We ran PBEsol on rhombohedral La2TeS (space group R3m) and found that its atomic volume is 28.5 Å3/atom. When orthorhombic Zr3Hf (space group Imm2) is calculated with r2SCAN, the atomic volume is 23.2 Å3/atom. When rhombohedral HfH2Te (space group R3m) is calculated with r2SCAN, the atomic volume is 13.8 Å3/atom. When cubic TaKN2 (space group Fd-3m) is calculated with r2SCAN, the atomic volume is 21.7 Å3/atom. When monoclinic Ti6Sr2O11N2 (space group Cm) is calculated with r²SCANh, the atomic volume is 12.3 Å3/atom. When cinnabar-type mercury selenide (space group P3221) (at 2 GPa) is calculated with r²SCAN+D3(BJ), the atomic volume is 24.8 Å3/atom. In experiments on HgSe (F-43m) at ambient pressure, the volume is 28.15 Å³/atom (diffraction). We ran r2SCAN on monoclinic Li3BrICl (space group Cc) and found that its atomic volume is 25.8 Å3/atom. When trigonal InPt2K2 (space group P-3m1) is calculated with r²SCAN+rVV10, the atomic volume is 36.5 Å3/atom. When rhombohedral Al2Sc3Y3N8 (space group R3m) (-0.75% axial strain in the [1-100] direction) is calculated with r2SCAN, the atomic volume is 11.8 Å3/atom. We ran r2SCAN on monoclinic Th4Ge3N2 (space group C2/m) and found that its atomic volume is 24.1 Å3/atom. When V6AgNi (space group Pm-3) is calculated with PET-OMat-S (machine-learned potential), the atomic volume is 13.6 Å3/atom. When β-magnesium silicide (biaxially strained by +1% in the (111) plane) is calculated with r2SCAN, the atomic volume is 21.5 Å3/atom. When unstrained Mg2Si (Fm-3m) is measured, the volume is 21.34 Å³/atom (diffraction). We ran r²SCAN+rVV10 on Li2Ac2Sn3 (space group Cmcm) and found that its atomic volume is 27.8 Å3/atom. We ran r2SCAN on TlPu2F8 (space group C2/m) and found that its atomic volume is 15.7 Å3/atom. We ran PBEsol on SnSi3Ge4 (space group R3m) and found that its atomic volume is 23.0 Å3/atom. We ran PBEsol on CdAlInSeTe3 (space group P1) and found that its atomic volume is 31.3 Å3/atom.